Computed values

With r2SCAN, we obtain for C5H4ClNO (space group Fdd2) a r²SCAN energy gap without spin-orbit interaction of 3.42 eV.
Calculations on C16H6F10N2 (space group P-1, triclinic) with r2SCAN + spin-orbit coupling yield an energy separation of the spin-split valence bands of 0.00 meV, a valence-band linear Rashba/Dresselhaus spin-splitting coefficient of 0.00 eV Å, a spin splitting of the conduction band of 0.00 meV and a CB spin-splitting coefficient α of 0.00 eV Å.
With r2SCAN+rVV10, we obtain for glassy Ge49Te28Se23 (remark: a learned potential made the glass; this method failed its lab check; its conductivities tend to be low) a thermal conductivity (Allen-Feldman, 100 K) of 0.166 W/m-K, a thermal conductivity (Allen-Feldman, 150 K) of 0.176 W/m-K, a thermal conductivity (Allen-Feldman, 200 K) of 0.180 W/m-K, a thermal conductivity (Allen-Feldman, 250 K) of 0.182 W/m-K, a thermal conductivity (Allen-Feldman, 400 K) of 0.184 W/m-K and a thermal conductivity (Allen-Feldman, 500 K) of 0.184 W/m-K.
With r2SCAN, we obtain for SrZnSn (space group P63/mmc) an intraband plasma frequency of 1.24 eV, a Fermi velocity v_F (rms) of 3.34 ×10⁵ m/s, a ρ_0 × λ of 144 ×10⁻¹⁶ Ω m², a min. plasma freq. of 0.83 eV, a maximum plasma frequency of 1.40 eV and a ρ × λ (best axis) of 127 ×10⁻¹⁶ Ω m².
With MACE-MPA-0 (machine-learned potential), we obtain for ordered Mg1.5Zn0.5VO4 (space group R-3m, rhombohedral) (+2.4% strain applied along the [0001] axis) an average volume per atom of 11.0 Å³ per atom.
Calculations on Li3CrCl6 (space group R-3, rhombohedral) with r2SCAN+U yield an average Bader volume of Li of 3.9 Å3, an average Bader volume of Cr of 9.1 Å3 and an average Bader volume of Cl of 30.3 Å3.
Calculations on cubic BaZrO3 (space group Pm-3m) (+2% uniaxial strain along [001]) with PET-MAD-S 1.6+D3(BJ) (machine-learned potential) yield an average volume per atom of 14.9 Å³ per atom. Measurements on unstrained BaZrO3 (Pm-3m) find a volume of 14.73 Å³/atom (diffraction).
Calculations on Ti3VIn2N2 (space group P3m1, trigonal) with r2SCAN yield a Ti-3d N(E_F) per eV per Ti atom of 0.81, a V-3d N(E_F) per eV per V atom of 0.69, an In-5s N(E_F) per eV per In atom of 0.013, an In-5p N(E_F) per eV per In atom of 0.13 and a N-2p N(E_F) per eV per N atom of 0.047.
Calculations on TiMoF6 (space group C2/m, monoclinic) with r2SCAN+U yield an average volume per atom of 15.7 Å³ per atom.
Calculations on LaPd2In (space group P6_3/mmc, hexagonal) with r2SCAN yield a bare intraband plasma frequency ħω_p of 4.76 eV, a minimum unscreened plasma energy over polarizations of 3.49 eV, an energy of the lowest-lying plasmon of 11.32 eV, a plasmonic quality factor −ε_1/ε_2 at 633 nm of 0.74, a percentage of solar radiation absorbed by an opaque slab of 40 % and a light transmittance τ_v of a 10 nm layer of 51 %.
Calculations on an yttrium–oxygen divacancy in cubic Y2O3 (space group Ia-3, cubic) with HSE06 yield a (−1/−2) defect level above the top of the valence band of 4.35 eV, a (−1/−2) defect level below the bottom of the conduction band of 1.31 eV, a (−2/−3) defect level above the top of the valence band of 5.41 eV and a (−2/−3) defect level below the bottom of the conduction band of 0.25 eV.
With r2SCAN+rVV10, we obtain for an Ag(001)/PdSi(111) stack a W_sep of 2.06 J/m², a W_ad (capped at 2γ_metal) of 2.06 J/m², a contact angle of 54 degrees and an equilibrium interface separation d_eq of 1.73 Å.
Calculations on CuGe2Sb2 (space group P3m1, trigonal) with r2SCAN+rVV10 yield a density of 6.53 g cm⁻³, a decomposition energy (negative if stable) of 41 meV per atom, a cohesive energy per atom of 3.53 eV/atom and a DOS(E_F) of 0.23 per eV per atom.
Calculations on Hf2Pd2InBi (space group I-42d, tetragonal) with r2SCAN yield an electron effective mass in the ab plane of 0.48 m₀ and an effective electron mass in the c direction of 0.69 m₀.
Calculations on SnMoF6 (space group C2/m) with HSE06 yield a largest sphere-integrated Mo moment magnitude of 1.10 μB.
Calculations on GdBiO2Br2 (space group P4mm, tetragonal) with HSE06 yield a calculated smallest direct gap of 3.69 eV and a calculated band gap including spin-orbit coupling of 2.90 eV.